Benchmark for mullite-type Bi2Fe4O9

Static dielectric constant
- experiment: 10 (ceramic, combustion-synthesised)
- calculated, r2SCAN+U and PBEsol+U: 17.8
- calculated, PBEsol+U: 19.5

Volume
- experiment: 13.43 Å³/atom (diffraction)
- calculated, hybrid DFT (HSE06): 13.68 Å³/atom
- calculated, DFT (LDA): 11.82 Å³/atom
- calculated, BEEF-vdW: 14.25 Å³/atom
- calculated, vdW-DF-cx: 13.24 Å³/atom
- calculated, DFT-PBEsol: 13.17 Å³/atom
- calculated, DFT-PBE: 13.96 Å³/atom
- calculated, PBE0: 13.66 Å³/atom
- calculated, revTPSS: 13.53 Å³/atom
- calculated, AM05: 13.35 Å³/atom
- calculated, vdW-DF3-opt2: 13.48 Å³/atom
- calculated, r2SCAN+rVV10: 13.33 Å³/atom
- calculated, optB86b-vdW: 13.42 Å³/atom
- calculated, DFT (r2SCAN): 13.55 Å³/atom
- calculated, rVV10: 13.83 Å³/atom

Band gap
- experiment: 2.1 eV (approximate value)
- experiment: 2.13 eV (optical gap, mullite-type, powder, direct transition, calcined above 873 K, diffuse reflectance)
- calculated, r2SCAN with its own U and V, on the r2SCAN+U structure: 3.29 eV
- calculated, HLE17, on the r2SCAN+U structure: 1.78 eV
- calculated, B3LYP: 3.51 eV
- calculated, LC-ωPBE, on the r2SCAN+U structure: 8.86 eV
- calculated, mTASK, on the r2SCAN+U structure: 2.96 eV
- calculated, r2SCAN0, on the r2SCAN+U structure: 5.04 eV
- calculated, HSEsol: 3.49 eV
- calculated, rev-vdW-DF2: 0.58 eV
- calculated, DFT-PBEsol: 0.51 eV
- calculated, PBE0: 4.36 eV
- calculated, DFT (LDA): 0.00 eV
- calculated, DFT-PBE: 0.72 eV
- calculated, hybrid DFT (HSE06): 3.59 eV
- calculated, PBEsol+DMFT at 600 K, paramagnetic, on the r2SCAN+U structure: 2.80 eV